DFT results

formula  symmetry  measured  functional  bulk modulus in HSE06 [GPa]  shear modulus in HSE06 [GPa]  Young's modulus in HSE06 [GPa]
thortveitite (scandium pyrosilicate)  C2/m  Young's modulus 229 GPa (beta (type C), ceramic, 300 K, nanoindentation)  HSE06  174  80  207
CsZr3F13  R-3m  -  HSE06  37  18  47